Simulation summary

Compound; Space group; System; Theory; V/N [Å^3/atom]; measured
CaMn2F6; C2/c; -; r²SCAN+U; 13.0; -
CdPbTeO6; P312; -; HSE; 13.5; -
Sr2PdSn3; Cm; -; HSE; 27.6; -
cubic perovskite BaTiO3; -; -; rigid-ion Morse (force field); 12.8; volume 12.87 Å³/atom (diffraction)
Zr4PtZn3; Pmm2; -; r²SCAN; 18.9; -
C22H32N2NiO10; P1; -; r²SCAN+rVV10; 8.3; -
La2CuO4; Cmce; -; r²SCAN; 13.6; volume 13.58 Å³/atom (diffraction)
Mg5BeNiS8; Immm; -; GGA-PBEsol; 17.1; -
C3H3BrN2O3; P21/m; -; r²SCAN+D3(BJ); 11.7; -
α-Li3AlH6; -; -; HSE; 8.6; volume 8.94 Å³/atom (diffraction)
Nb4CuSn; I422; -; SCAN+rVV10; 17.6; -
NiAuBi3; P21/m; -; r²SCAN; 25.0; -
Li6OCl4; R-3c; -; r²SCAN; 15.1; -
HfIr2Ga; I4/mmm; -0.8% biaxial strain in the (001) plane; r²SCAN; 15.5; -
CaV4O11; C2/m; -; r²SCAN; 14.1; -
Sr2ZnO2Cl2; C2/m; -; GGA-PBEsol; 19.8; -